Computed values

Formula & Space group & Functional & Remark & Curie–Weiss θ [K] & observed \\
\hline
PbCu3TeO7 & Pnma & r2SCAN+U & - & -37 & - \\
PdGeRuO6 & #102 & DFT (r2SCAN) & - & -90 & - \\
MnMg4Se5 & #82 & r2SCAN+rVV10 & - & -2.4 & - \\
K2FeO4 (potassium ferrate) & #62 & r2SCAN+U & - & -2.7 & - \\
VMnKS3 & #63 & DFT (r2SCAN) & With all its spins parallel, the crystal lies 169 meV per spin above this order in r2SCAN, which is far more than in the model. So its spins don't follow the model, and none of these values can be relied on & -597 & - \\
IrCo2Nb & #123 & DFT (r2SCAN) & - & 285 & - \\
Cr2F5 (chromium(II,III) fluoride) & #15 & r2SCAN+U & - & -12 & Curie-Weiss temperature -95 K (from the magnetic susceptibility) \\